- LiI3·2H2O (space group P1): r2SCAN+rVV10 (remark: without LO-TO splitting) highest zone-center phonon frequency 3702 cm-1
- defect chalcopyrite Ga$_2$CdTe$_4$ (space group I$\bar{4}$, No. 82): DFT (r2SCAN) net magnetic moment 0.00 μB/atom
- K$_3$P$_5$N$_6$F$_{10}$ (space group R$\bar{3}$, No. 148): hybrid DFT (HSE06) calculated band gap 6.30 eV
- SnBa$_3$NaSb (space group Pmn2$_1$, No. 31), gap: G0W0, wavelength: 1064, thickness: 500: G₀W₀@r2SCAN calculated band gap by G0W0 to which the spectrum is moved 0.64 eV, calculated band gap by G0W0 0.64 eV
- TiSrO$_3$ (space group R$\bar{3}$, No. 148): r2SCAN+rVV10 density 4.66 g/cm³, energy above competing phases 142 meV/atom, cohesive energy 6.47 eV/atom; vs measured: TiSrO3 (Pm-3m): density 5.13 g/cm³ (specific gravity)
- HO-Si(O)-O-Si-NH$_2$ dimer structure (ε = −1%): Quantum ESPRESSO (PBE, equivalent core) N 1s shift 0.11 eV, Si 2p shift of the left atom 2.34 eV
- K$_2$P$_3$ (space group Fmmm, No. 69): DFT (r2SCAN) density 1.98 g/cm³, energy above competing phases -36 meV/atom, cohesive energy 2.94 eV/atom
- MgAgAs-type NiLuSb: DFT (r2SCAN) shear modulus 69 GPa, Young's modulus 169 GPa
- PtSeS (space group P3m1): r2SCAN+rVV10 density 8.55 g/cm³, energy above competing phases 11 meV/atom, cohesive energy 4.37 eV/atom
- Hf$_2$LiN$_3$ (space group Immm, No. 71): DFT-PBE calculated band gap 1.30 eV
- AlWZrC (space group P$\bar{6}$m2, No. 187): DFT-PBEsol bulk modulus 174 GPa
- BaI4 (space group Cm): DD-RSH-CAM with spin-orbit coupling calculated band gap 2.97 eV
- wurtzite BP (space group P6$_3$mc, No. 186), under biaxial strain of +2% in the (0001) plane, other dimensions fixed: hybrid DFT (HSE06) calculated smallest direct gap 3.546 eV; vs measured: BP (F-43m): smallest direct gap 4.25 eV (film, photo- and electroreflectance)
- Hg$_4$Mg$_6$Sr$_5$P$_{10}$ (space group C2/m, No. 12): DFT (r2SCAN) mean electron effective mass 0.34 m_e
- zinc-blende InP (space group F$\bar{4}$3m, No. 216), uniaxially strained by -1% along [111]: DFT-PBEsol volume 25.2 Å³/atom; vs measured: unstrained InP (F-43m): volume 25.41 Å³/atom (diffraction)
- PtAcSi$_3$ (space group I4mm, No. 107): phonons alone in r2SCAN, at 300 K mean free path of electrons at 300 K in r2SCAN 11.3 nm
- L10 CuNi: DFT (r2SCAN) volume 10.9 Å³/atom
- hexagonal close-packed Zn, (0001) biaxial strain, ε = +2.4%: DFT-PBE (remark: doubtful: the average over energy may be far from the value at the Fermi level itself, and can even change the other way) density of states within about 0.2 eV of the Fermi level 0.205 states/eV per atom
- antifluorite PtK$_2$Cl$_6$: DFT-PBE volume 27.9 Å³/atom; vs measured: volume 24.95 Å³/atom (8 K, diffraction)
- Cs2MgH4 (space group I4/mmm): DFT-PBE calculated least direct gap 3.19 eV
- CoNiAgF$_6$ (space group P4$_2$/m, No. 84): r2SCAN+U density 4.89 g/cm³, energy above competing phases 42 meV/atom
- rhombohedral TiBaO$_3$ (space group R3m, No. 160): DFT (r2SCAN) highest vibration at Γ, without the longitudinal shift 541 cm⁻¹, strongest Raman line between 120 and 400 cm⁻¹ 303 cm⁻¹, scattering efficiency of the strongest Raman line between 120 and 400 cm⁻¹ 2409.7 10⁻⁹ per cm and steradian, scattering efficiency of all the Raman lines between 120 and 400 cm⁻¹, longitudinal ones aside 4580.8 10⁻⁹ per cm and steradian, share of the strongest Raman line between 120 and 400 cm⁻¹ in the area of all above 50 cm⁻¹, longitudinal ones aside 41 %; vs measured: highest zone-centre phonon 522 cm⁻¹ (single crystal, Raman scattering)
- Co2CrBr6 (space group Pnnm): r2SCAN+U density 4.66 g/cm³, energy above competing phases 63 meV/atom
- CaNbN2 (space group R-3m): DFT (r2SCAN) density 5.53 g/cm³, energy above competing phases 14 meV/atom, cohesive energy 5.90 eV/atom, states at Fermi level 0.41 per eV per atom
- MgBa$_2$Sb$_2$ (space group Pmmn, No. 59): DFT (r2SCAN) net magnetic moment 0.00 μB/atom
- GeS (space group P$\bar{6}$m2, No. 187): DFT (r2SCAN) volume 19.8 Å³/atom; vs measured: GeS (Pnma): volume 20.48 Å³/atom (diffraction)
- HfNI (space group Pmmn): r2SCAN+D4 hole mass in the lightest direction 0.18 mₑ, hole mass in the heaviest direction 1.78 mₑ, holes' distance to the next band at their edge 0.25 eV, mean hole mass within the layers 0.32 mₑ
- MgRh6P4 (space group P-6m2), wavelength: 633, thickness: 10: DFT-PBE least plasma energy over polarisations 2.55 eV, reflectance at 633 nm 47 %, plasmonic quality −ε1/ε2 at 633 nm 0.00, lightness L* 74, redness a* 0.00, yellowness b* -2
- AlBAs2 (space group R3m), at 15 GPa: PBE+D3(BJ) calculated band gap 0.00 eV
- GaLiS$_2$ (space group I$\bar{4}$2d, No. 122): DFT-PBEsol net magnetic moment 0.00 μB/atom
- Ga$_2$Hg$_2$Sr (space group I4/mmm, No. 139): DFT-PBEsol net magnetic moment 0.00 μB/atom
- CdMgSe$_2$ (space group P3m1, No. 156): DFT (LDA) calculated band gap 1.26 eV